Computed values

[vdW-DF] CdCl2-type cadmium bromide: volume = 31.0 Å^3/atom
[DFT (r2SCAN)] β-Ga2Se3 in Cc: volume = 25.2 Å^3/atom [observed: volume 24.56 Å³/atom (diffraction)]
[PET-OMAD-S (machine-learned potential)] tetragonal Ge3Si in P-4m2: volume = 22.0 Å^3/atom
[r2SCAN+rVV10] Pb3Br4Cl10 in C2/m: net magnetization = 0.00 μ_B/atom
[VASP (PBE+U)] C in Ga33In3N36: defect level (VBM = 0) = 0.7657 eV, E_b (hole capture) = 0.123 eV, log10 of the capture coefficient for holes = -5.94 cm³/s, electron radiative capture coefficient = 0.504 10⁻¹³ cm³/s
[r2SCAN+rVV10] tetragonal KAlS2 in I4/mcm: E_f = -1.49 eV/atom
[DFT (r2SCAN)] antifluorite magnesium stannide: volume = 25.8 Å^3/atom [observed: volume 25.73 Å³/atom (diffraction)]
[DFT (r2SCAN)] NiAs-type SnCu, +2.4% biaxial strain in the (0001) plane: volume = 19.3 Å^3/atom [observed: unstrained SnCu (P63/mmc): volume 19.33 Å³/atom (diffraction)]